First-principles data

When Ti4CAs2P (space group P-3m1, trigonal) is calculated with r²SCAN, the principal EFG component V_zz at the C site is 0.26 ×10²¹ V/m², the η of the EFG at C is 0.00, the principal EFG component V_zz at the As site is -4.68 ×10²¹ V/m², the η of the EFG at As is 0.00, the magnitude of the As quadrupole coupling constant is 35.2 MHz and the highest NQR transition frequency for As is 17.6 MHz. We ran r²SCAN on Ta2VMo (space group P4/mmm) and found that its reflectance at a wavelength of 450 nm is 50 %, its reflectance at a wavelength of 550 nm is 51 %, its reflectance at a wavelength of 633 nm is 53 % and its reflectance at a wavelength of 650 nm is 54 %. We ran r²SCAN on CaAl2GeO6 (space group R-3) and found that its K/G is 1.75, its longitudinal wave speed c_L is 7.89 km/s, its transverse sound velocity is 4.50 km/s, its average sound speed v_avg is 5.00 km/s, its Debye temperature (Θ_D) is 661 K and its minimum lattice thermal conductivity is 1.9 W/m·K. When MgZn14Ga (space group Amm2, orthorhombic) is calculated with r²SCAN, the resistivity × MFP, worst axis is 13.9 ×10⁻¹⁶ Ω m². When the point defect Ge_C (next to 3 Si and 1 Ti) in NbTi2Si2C5 (space group P3m1, trigonal) (site fraction 1/15) is calculated with r²SCAN+rVV10, the density of electronic states g(E) within roughly 0.4 eV on either side of the Fermi level is 0.296 states/eV per atom. We ran r²SCAN with HSE06 band edges on interstitial Ni in 3C-SiC (space group F-43m) (remark: further charges may be stable) and found that its number of singly occupied orbitals in the +2 charge state is 2, its number of singly occupied orbitals in the +1 charge state is 1 and its number of singly occupied orbitals in the 0 charge state is 0.00. When Ca5Pd4 (space group C2/m, monoclinic) is calculated with r²SCAN, the real part of the dielectric function at 633 nm is -5.3 and the imaginary part of the dielectric function at 633 nm is 9.2. We ran r²SCAN on Fe4Rh3Pd2 (space group C2/m, monoclinic) and found that its μ_Pd is 0.39 Bohr magnetons. We ran r²SCAN on Ca2TmTaO6 (space group P21/c, monoclinic) and found that its electron DOS effective mass is 1.0 m_e, its effective density of states at the conduction band edge at room temperature is 2.7e+19 cm⁻³ and its CB1–CB2 separation is 0.07 eV. We ran r²SCAN+rVV10 on La8GeP5 (space group I-4) and found that its elastic tensor component C11 is 127 GPa, its elastic tensor component C12 is 34.8 GPa, its elastic tensor component C13 is 41.3 GPa, its elastic tensor component C33 is 130 GPa, its elastic tensor component C44 is 30.0 GPa and its elastic tensor component C66 is 28.4 GPa. When Au2Pt (space group Immm) is calculated with HSE06 (remark: without LO-TO splitting), the top zone-centre optical mode is 137 1/cm. When Mg5ZnO6 (space group P-3m1, trigonal) is calculated with HSE06, the calculated lowest direct bandgap is 5.367 eV. We ran derived from HSE06, and from the study of self-trapping (r²SCAN, with the carrier's self-interaction removed), with any spin-orbit correction on Mg3Zn16AlO(OH)20F19 (space group P1, triclinic) and found that its calculated bandgap with any SOC correction, minus the depth of the hole polaron level is 2.31 eV. We ran r²SCAN on TiTcB2 (space group Pnma, orthorhombic) and found that its modulus of rigidity is 123 GPa and its modulus of elasticity is 319 GPa. We ran SCAN+rVV10 on the point defect O_S in AgSbS (space group Pnma, orthorhombic) (site fraction 1/8) (remark: doubtful: it includes the strain energy of another functional's geometry) and found that its substitution energy E_sub is -0.55 eV. We ran LDA on H4SnN2F2 (space group C2/m, monoclinic) (remark: without LO-TO splitting) and found that its top zone-centre optical mode is 3288 1/cm. We ran r²SCAN on La3PdO6 (space group R-3, rhombohedral) (absolute temperature 600 K) and found that its κ_L,a is 2.9 W/m·K, its κ_ph ∥ b is 2.9 W/m·K and its κ_L along c is 2.2 W/m·K. When AcVO4 (space group I41/amd, tetragonal) is calculated with r²SCAN, the electron effective mass in the ab plane is 1.4 m_e and the m_e* along c is 1.2 m_e. When RbLuBeF6 (space group P21/m) (at 300 K) is calculated with r²SCAN, the lattice contribution to the thermal conductivity is 2.2 W/m·K, the lattice thermal conductivity without isotope scattering is 2.2 W/m·K, the κ_L at 100 nm grain size is 1.8 W/m·K, the lattice thermal diffusivity α_L is 0.89 mm²/s, the C_V per unit volume is 2.53 MJ/(m³ K) and the mode-heat-capacity-weighted average anharmonic linewidth as a percentage of frequency is 3.4. When delta-niobium(III) nitride is calculated with HSE06, the average volume per atom is 10.5 Å³ per atom. Measurements on it find a volume of 10.50 Å³/atom (diffraction). When TiCuBi (space group Pmma) is calculated with r²SCAN+rVV10, the ħω_p (intraband, unscreened) is 3.79 eV, the smallest eigenvalue of the unscreened plasma frequency tensor is 1.06 eV, the lowest plasmon excitation energy is 14.92 eV, the absorptance averaged over the solar spectrum in the opaque limit is 46 %, the visible transmittance T_vis at a film thickness of 10 nm is 24 % and the width of the energy range where the principal components of Re ε differ in sign is 0.20 eV. We ran HSE06 on the point defect Va_O in CaGaO(BO3) (space group Ccc2, orthorhombic) (on the 8d position, fractional coordinates 0.15, 0.37, 0.73) (remark: further charges may be stable) and found that its transition level (2+/0) above E_v is 3.34 eV and its transition level (2+/0) below E_c is 2.52 eV. When amorphous HfTaSiYOx (Hf:Ta:Si:Y = 54:25:14:7) is calculated with r²SCAN (remark: a learned potential made the glass), the static dielectric constant is 15.9. We ran HSE12 on the (11-20) surface of Na2Li2CaBi2 (space group R-3m) (7.4 Å film) and found that its calculated band gap E_g is 1.12 eV.